Computed values

G₀W₀@HSE06 gives manganosite (manganese monoxide) (start: HSE06) a bandgap from single-shot GW on top of HSE06 of 3.73 eV, a minimum direct quasiparticle gap within a single spin channel (G_0W_0, HSE06 starting point) of 4.34 eV, a CBM spin splitting ΔE_CBM (G₀W₀/HSE06) of 0.00 eV and a splitting between majority- and minority-spin valence band edges in HSE06-based G0W0 of 0.00 eV. In experiments on it, the band gap is 4.1 eV (powder, O K-edge x-ray emission and absorption).
G₀W₀@HSE06 predicts that BeFe2(SO4)F4 [Amm2, #38] (start: HSE06) has a bandgap from single-shot GW on top of HSE06 of 6.77 eV, a minimum direct quasiparticle gap within a single spin channel (G_0W_0, HSE06 starting point) of 6.77 eV, a CBM spin splitting ΔE_CBM (G₀W₀/HSE06) of 0.00 eV and a splitting between majority- and minority-spin valence band edges in HSE06-based G0W0 of 0.00 eV.
G₀W₀@HSE06 gives LiFe2F6 [C2, #5] (start: HSE06) a bandgap from single-shot GW on top of HSE06 of 3.89 eV, a minimum direct quasiparticle gap within a single spin channel (G_0W_0, HSE06 starting point) of 6.24 eV and a splitting between majority- and minority-spin valence band edges in HSE06-based G0W0 of 2.34 eV.
G₀W₀@HSE06 predicts that Co3F8 [C2/m] (start: HSE06) has a bandgap from single-shot GW on top of HSE06 of 3.68 eV, a minimum direct quasiparticle gap within a single spin channel (G_0W_0, HSE06 starting point) of 4.86 eV, a CBM spin splitting ΔE_CBM (G₀W₀/HSE06) of 3.46 eV and a splitting between majority- and minority-spin valence band edges in HSE06-based G0W0 of 1.18 eV.
G₀W₀@HSE06 predicts that bunsenite (nickel monoxide) (start: HSE06) has a bandgap from single-shot GW on top of HSE06 of 5.00 eV, a minimum direct quasiparticle gap within a single spin channel (G_0W_0, HSE06 starting point) of 5.37 eV, a CBM spin splitting ΔE_CBM (G₀W₀/HSE06) of 0.00 eV and a splitting between majority- and minority-spin valence band edges in HSE06-based G0W0 of 0.00 eV. In experiments on it, the band gap is 4.0 eV (NaCl type, approximate experimental value).